First-principles data

At the HSE06 level, ZnGdCsTeSe2 (Cmcm) shows a calculated E_gap of 2.7 eV. According to HSE06, VAgCaO4 (P21/m) has a calculated E_gap of 4.3 eV. According to HSE06, ordered Hg0.25Zn0.75Se0.75S0.25 (Cm) has a calculated E_gap of 1.8 eV. At the HSE06 level, RbIO2F2 (Pca21) shows a calculated E_gap of 5.7 eV. According to HSE06, WAl2O6 (P-31m) has a calculated E_gap of 3.8 eV. At the HSE06 level, TaAlBa2S6 (R-3m) shows a calculated E_gap of 1.2 eV. According to HSE12s, a free-standing 2D crystal of ordered GeSe0.5Te0.5 (+3% uniaxial strain along the shortest lattice vector) has a calculated E_gap of 0.8 eV. Experimentally, Sr2SnO4 (Cmce) has an optical gap of 4.6 eV (roughly, at an unstated temperature, by optical absorption). According to HSE06, Sr2SnO4 (P21/m) has a calculated E_gap of 4.1 eV. In experiments on BaMgF4 (Cmc21), the optical gap is 9.5 eV (absorption onset from transmission and excitation spectra). At the HSE06 level, barium magnesium fluoride (BaMgF4) (Cmcm) shows a calculated E_gap of 9.4 eV. According to r²SCAN, Cr4Ni15Zn (P4/mmm) has a calculated E_gap of 0.0 eV. At the r2SCAN+rVV10 level, SiTeO5 (C2/c) shows a calculated E_gap of 3.2 eV. At the HSE03 level, Al2Ni (P-62m) (at the lattice parameters of IrAl2) shows a calculated E_gap of 0.0 eV. At the LC-ωPBE level, ZrMo2O8 (C2/c) (-0.75% uniaxial strain along [001]) shows a calculated E_gap of 9.8 eV. According to r2SCAN+rVV10, Bi2RhLa (P4/nmm) has a calculated E_gap of 0.0 eV. According to HSE06, Sn3Ni5Ca (Cmcm) has a calculated E_gap of 0.0 eV. At the TASK level, ordered Mg0.5Cd0.25Zn0.25Te (Cm) (-1.5% [010] uniaxial strain) shows a calculated E_gap of 2.8 eV.